{"formula": "ZrMo2 (C15, Fd-3m, Z = 8)", "source": "experimental", "unit-cell volume": "439 Å³, or 18.29 Å³ per atom"}
{"formula": "WGe2 (β, C11b MoSi2-type, I4/mmm, Z = 2, high-pressure synthesised phase)", "source": "experimental", "unit-cell volume": "90.3 Å³, or 15.05 Å³ per atom"}
{"formula": "FeH16C4N2Cl4 (Pbca, 108 atoms per cell, 150 K, diffraction)", "source": "experimental", "unit-cell volume": "1141 Å³, or 10.57 Å³ per atom"}
{"formula": "BeH2O2 (P212121, Z = 4, 50 K, diffraction)", "source": "experimental", "unit-cell volume": "147.1 Å³, or 7.36 Å³ per atom"}
{"formula": "KFe2As2 (ThCr2Si2-type tetragonal (122-type), I4/mmm, 10 atoms per cell, powder)", "source": "experimental", "unit-cell volume": "204.2 Å³, or 20.42 Å³ per atom"}
{"formula": "Mg2GeO4 (Pnma, Z = 4)", "source": "experimental", "unit-cell volume": "305.4 Å³, or 10.91 Å³ per atom"}
{"formula": "Ba2GeS4 (Pnma, 28 atoms per cell, single crystal, 296 K, single-crystal X-ray diffraction)", "source": "experimental", "unit-cell volume": "754.7 Å³, or 26.96 Å³ per atom"}
{"formula": "Y2O3 (bcc, Ia-3, 80 atoms per cell)", "source": "experimental", "unit-cell volume": "1191 Å³, or 14.89 Å³ per atom"}
{"formula": "NaZn13 (NaZn13 type (D2_3), Fm-3c, 112 atoms per cell)", "source": "experimental", "unit-cell volume": "1843 Å³, or 16.45 Å³ per atom"}
{"formula": "Ba3MgNb2O9 (P-3m1, 15 atoms per cell, powder X-ray diffraction)", "source": "experimental", "unit-cell volume": "206.6 Å³, or 13.77 Å³ per atom"}
{"formula": "GaFeO3 (orthorhombic Pna21, Pna21, 40 atoms per cell, powder, 300 K, Pna21 setting, XRD Rietveld refinement)", "source": "experimental", "unit-cell volume": "418 Å³, or 10.45 Å³ per atom"}
{"formula": "Mg3La (D0_3, Fm-3m, Z = 4)", "source": "experimental", "unit-cell volume": "418.2 Å³, or 26.14 Å³ per atom"}